Calculations on BaSrB4C4 (P4/m) with DFT-r2SCAN yield an atomic volume of 12.7 Å³/atom.

With r2SCAN+rVV10, we obtain for Cs2KScBr6 (Fm-3m) an atomic volume of 36.8 Å³/atom.

Calculations on FeOCl (P-3m1) with r2SCAN+rVV10 yield an atomic volume of 16.0 Å³/atom. When FeOCl (Pmmn) is measured, the volume is 16.47 Å³/atom (diffraction).

Calculations on RbOsO2F2 (P4/mmm) with r2SCAN+rVV10 yield an atomic volume of 15.1 Å³/atom.

Calculations on YCuSb2 (P4/nmm) with r2SCAN+rVV10 yield an atomic volume of 22.5 Å³/atom.

Calculations on ZnBeB2O5 (P-1) with r2SCAN+rVV10 yield an atomic volume of 9.4 Å³/atom.

Calculations on LiCr2F6 (C2/c) with DFT-r2SCAN yield an atomic volume of 11.0 Å³/atom.

With DFT-PBE, we obtain for NaB2F7 (P21) (no spin) an atomic volume of 14.5 Å³/atom.

Calculations on LiAg2CoF6 (P-1) with r2SCAN+U yield an atomic volume of 13.1 Å³/atom.

Calculations on zinc-blende InP (F-43m) with PET-MAD-S 1.6 (machine-learned potential) yield an atomic volume of 25.7 Å³/atom. In the lab, it shows a volume of 25.41 Å³/atom (diffraction).

With PET-MAD-S 1.6+D3(BJ) (machine-learned potential), we obtain for Sb4S3Se3 (P21/m) (+1% biaxial strain in the (001) plane) an atomic volume of 26.5 Å³/atom.

With PET-OMat-S (machine-learned potential), we obtain for rock-salt HfC (Fm-3m) an atomic volume of 12.5 Å³/atom.